Calculations on alpha-tin monosulfide with OFR2 yield a volume of 24.1 Å³/atom. In experiments on SnS (Pnma), the volume is 24.54 Å³/atom (diffraction). Calculations on C16H8F4N2S2 in P21/c, #14 with HSE06 hybrid DFT yield a calculated least direct gap of 3.93 eV and a calculated band gap with spin-orbit coupling of 3.81 eV. With r2SCAN meta-GGA, we obtain for Na2LiTaS4 in P-42m, #111 (uniaxially strained by -2% along [100]) (remark: without LO-TO splitting) a highest zone-center phonon frequency of 444 cm-1. Calculations on p-type transport in aluminium phosphate in P21, #4 with HSE06 with spin–orbit coupling yield a Seebeck coefficient at 300 K (doping 1e+18 per cm³) of 710 μV/K, a Seebeck coefficient at 300 K (doping 1e+19 per cm³) of 512 μV/K, a Seebeck coefficient at 300 K (doping 1e+20 per cm³) of 314 μV/K and a Seebeck coefficient at 300 K (doping 1e+21 per cm³) of 124 μV/K. With r2SCAN meta-GGA, we obtain for Zr2Ni2Zn in Immm, #71 a quadrupole coupling size (Ni) of 15.0 MHz, a highest NQR line (Ni) of 8.14 MHz, a field gradient Vzz (Zn) of 6.65 ×10²¹ V/m², a field gradient's asymmetry (Zn) of 0.63, a quadrupole coupling size (Zn) of 19.6 MHz and a highest NQR line (Zn) of 5.51 MHz. Calculations on ScRh4Sn2 in R-3m, #166 with r2SCAN meta-GGA yield an interband ε2 (3 eV) of 17 and an interband ε2 (5 eV) of 7.4. Calculations on AgAlTe2 in I-42d (+1.6% uniaxial strain along [110], other dimensions held) with r2SCAN meta-GGA yield a lowest optical phonon at the zone centre (negative if imaginary) of 32.68 cm⁻¹, a mean electronic relative permittivity of 7.565 and a long-wavelength refractive index (mean over directions) of 2.750. With r²SCAN with HSE06 band edges, we obtain for N on O's site in tetragonal SrHfO3 in I4/mcm (site 4a at 0 0 0.25) (remark: The perfect crystal gains by a distortion that a defect or a carrier set off in another calculation, so it is probably unstable at 0 K, and these numbers are for the undistorted form) a zero phonon line (electron capture at charge 0) of 3.69 eV, a relaxation energy (electron capture at charge 0) of 1.29 eV, a mean phonon energy (electron capture at charge 0) of 49 meV, a lower bound on the Huang Rhys factor (electron capture at charge 0) of 26.3 and an emission peak if radiative (electron capture at charge 0) of 2.40 eV. With r²SCAN+rVV10 with HSE06 band edges, we obtain for P_Cd in chalcopyrite cadmium tin phosphide in I-42d, #122 a zero phonon line (electron capture at charge +2) of 0.93 eV, a relaxation energy (electron capture at charge +2) of 0.28 eV, a mean phonon energy (electron capture at charge +2) of 23 meV, a lower bound on the Huang Rhys factor (electron capture at charge +2) of 12.2, a classical barrier to nonradiative capture (electron capture at charge +2) of 0.38 eV and an emission peak if radiative (electron capture at charge +2) of 0.65 eV. With r2SCAN meta-GGA, we obtain for Sm(IO3)3 in P21/c a bulk modulus of 33 GPa. With CHGNet 0.3.0 (machine-learned potential), we obtain for Sr2RuRhO6 in R-3 (remark: without LO-TO splitting) a highest zone-center phonon frequency of 618 cm-1. Calculations on holes in Pb2ZrTiO6 in Cm with r²SCAN with spin–orbit coupling yield a Seebeck coefficient at 600 K (doping 1e+18 per cm³) of 567 μV/K, a Seebeck coefficient at 600 K (doping 1e+19 per cm³) of 371 μV/K, a Seebeck coefficient at 600 K (doping 1e+20 per cm³) of 200 μV/K and a Seebeck coefficient at 600 K (doping 1e+21 per cm³) of 108 μV/K. Calculations on C12H12AuClF6N3P in P-1 with r²SCAN+rVV10 yield a nearest neighbours (H–C) of 1.08 Å, a nearest neighbours (N–C) of 1.34 Å, a nearest neighbours (P–F) of 1.61 Å, a nearest neighbours (N–Au) of 1.98 Å and a nearest neighbours (Au–Cl) of 2.35 Å. Calculations on BaSrAgGe in F-43m, #216 with r2SCAN meta-GGA yield an electrons per atom (filled shells, Ge 4p) of 4.0 and a band centre from the Fermi level (filled shells, Ge 4p) of -0.79 eV. Calculations on BaNiRhGe2 in I-4m2, #119 with DFT (PBEsol) yield a density of states within about 0.2 eV of the Fermi level of 0.639 states/eV per atom, a shear modulus (Hill average) of 28.90 GPa, a Young's modulus (Hill average) of 76.01 GPa, an elastic constant C11 of 110.8 GPa, an elastic constant C12 of 46.52 GPa and an elastic constant C13 of 60.67 GPa. Calculations on Sb2Al3P5 in I-4m2 (at 3 GPa) with GAM yield a density of states within about 0.2 eV of the Fermi level of 0.154 states/eV per atom. With r2SCAN meta-GGA, we obtain for La2Sc4As2S in Cm, #8 (-2.4% biaxial strain parallel to (001), zero out-of-plane strain) a mean distance to the nearest neighbour of 2.693 Å, a shortest distance from Sc to its first shell of neighbours of 2.522 Å and a longest distance from Sc to its first shell of neighbours of 2.994 Å. Calculations on TiSe3 in P21/m (at 600 K) with r²SCAN+rVV10 yield a frequency below which heat is carried in 100 nm grains (50%) of 62 cm-1 and a frequency below which heat is carried in 100 nm grains (90%) of 116 cm-1. Calculations on K2UW3O12 in R-3m, #166 with HSE06 hybrid DFT yield a calculated gap of one spin of 3.79 eV. Calculations on YCrW2O8 in P2/c, #13 with r²SCAN+U yield a rms displacement at 298 K (Y, a) of 0.076 Å, a rms displacement at 298 K (Y, b) of 0.071 Å, a rms displacement at 298 K (Y, c) of 0.075 Å, a rms displacement at 298 K (Cr, a) of 0.061 Å, a rms displacement at 298 K (Cr, b) of 0.067 Å and a rms displacement at 298 K (Cr, c) of 0.064 Å. With r²SCAN+rVV10, we obtain for R-3m Pt3Te4(0001) on Cmce Ba2PdF6(111) a shortest distance across of 2.97 Å and an interface dipole of 0.28 eV. Calculations on RbZrVF7 in Cmcm, #63 with r²SCAN+U yield a distance to the next valence band of its spin of 0.13 eV. Calculations on Co2NiAg in I4/mmm, #139 with DFT (PBEsol) yield a volume of 12.0 Å³/atom. Calculations on C11H10BrN3O in P-1 with r²SCAN+rVV10 yield a field gradient Vzz (O) of -18.2 ×10²¹ V/m², a field gradient's asymmetry (O) of 0.23, a quadrupole coupling size (O) of 11.3 MHz, a highest NQR line (O) of 3.34 MHz, a field gradient Vzz (Br) of 74.3 ×10²¹ V/m² and a field gradient's asymmetry (Br) of 0.08.